Simulation summary

compound; space group; system; observed; method; remark; result
n = 3 Ruddlesden–Popper Sr4Ti3O10; -; Ti 2p3/2 core level; -; HSE06; -; binding energy from the valence band top 455.45 eV
Ta3B2(100) deposited on SnO2(100), fit 2; -; -; -; r2SCAN+rVV10; this method failed a lab check: work of separation; work of separation 3.99 J/m²
RbVBr3; P6_3/mmc, #194; -; ordered moment = 1.5 μB (hexagonal, for V, extrapolated to 0 K); PBEsol0; -; largest spin moment on one atom 2.667 μB
RbCuO2; Cmcm, #63; absolute temperature 600 K; -; r2SCAN; -; "lattice thermal conductivity (a) 0.70 W/(m K); lattice thermal conductivity (b) 1.1 W/(m K); lattice thermal conductivity (c) 5.8 W/(m K)"
BaSnS3; Cmcm, #63; -; -; r2SCAN+rVV10; -; "calculated least direct gap 0.36 eV; calculated band gap with spin-orbit coupling 0.35 eV"
C10H16Ag2I4N4; P-1, #2; conduction-band electrons; -; r2SCAN + SOC; -; "Seebeck coefficient at 600 K (doping 1e+18 per cm³) -678 μV/K; Seebeck coefficient at 600 K (doping 1e+19 per cm³) -479 μV/K; Seebeck coefficient at 600 K (doping 1e+20 per cm³) -283 μV/K; Seebeck coefficient at 600 K (doping 1e+21 per cm³) -92 μV/K"
rock-salt LuS; Fm-3m; -; -; r2SCAN; -; "highest phonon frequency 317 cm-1; mean phonon frequency 185 cm-1; Debye temperature of the mean phonon frequency 355 K; widest phonon gap 178 cm-1; zero point energy 34.4 meV/atom; isochoric specific heat at 298 K 0.221 J/(g K)"
Ca2Zn2SiGe; P-6m2, #187; -; -; r2SCAN+SOC; doubtful: the average over energy may be far from the value at the Fermi level itself, and can even change the other way; density of states within about 0.4 eV of the Fermi level 0.240 states/eV per atom
WNi4Ir; F-43m, #216; -; -; r2SCAN + SOC; -; "orbital moments (spins along a, W) 0.013 μB; orbital moments (spins along a, Ni) 0.015 μB; orbital moments (spins along a, Ir) 0.050 μB"
YInGeS4; P2_1, #4; -; -; r2SCAN+rVV10; -; elastic constant (C46) 1.1 GPa
CaAlNO; Pmc2_1, #26; -; -; DD-RSH-CAM; -; calculated band gap 4.04 eV
HfZrS3Se; Cm; -; -; LDA; doubtful: it includes the strain energy of another functional's geometry; energy of formation -1.59 eV per atom
monoclinic Lu2O3; C2/m, #12; -; Lu2O3 (I213): volume = 13.94 Å³/atom (diffraction); LC-ωPBE; -; volume 12.9 Å³ per atom
GdZnIn; P6_3/mmc, #194; (0001) surface plane, terminated by ZnIn over Gd; -; r2SCAN; -; work function 4.24 eV
Ba2SiH4; Imm2; -; -; r2SCAN+rVV10; -; energy of formation -0.46 eV per atom
SrMgRh; I4/mmm, #139; -; -; r2SCAN; -; "reflectance (450 nm) 44 %; reflectance (550 nm) 51 %; reflectance (633 nm) 54 %; reflectance (650 nm) 55 %"
Bi4MgO9; P2/c, #13; -; -; r2SCAN; -; "nearest neighbours (Bi–O) 2.04 Å; nearest neighbours (Mg–O) 2.04 Å"
Fm-3m GeTe(100) on I4/mmm CaO2(001); -; -; -; r2SCAN+rVV10 with HSE06 band edges; -; "valence offset (film less substrate) 2.49 eV; conduction offset (film less substrate) -2.34 eV"
corundum-type Co4Nb2O9; -; -; -; PBE; in its own antiferromagnetic order; net moment 0.00 μB per atom
Tb5Ir4Ge10; P4/mbm, #127; -; -; r2SCAN; -; energy of formation -0.85 eV per atom
Y4SnAsSe2; P2/m; -; -; r2SCAN+rVV10; -; "shear modulus 47.5 GPa; Young's modulus 117 GPa; Poisson ratio 0.23; density 5.74 g/cm³; hydrostatic bulk modulus 73.7 GPa; universal anisotropy index 0.79"
Zr2S5; R-3m; -; -; r2SCAN+rVV10; -; energy of formation -1.48 eV per atom
ordered Ge0.5Si1.5C3; Cm, #8; -; -; HSE06; -; volume 9.7 Å³ per atom
amorphous Si68Li21Y11 oxide; -; -; -; r2SCAN with HSE06's shift; a learned potential made the glass; "calculated Tauc gap 6.783 eV; refractive index at 633 nm 1.566"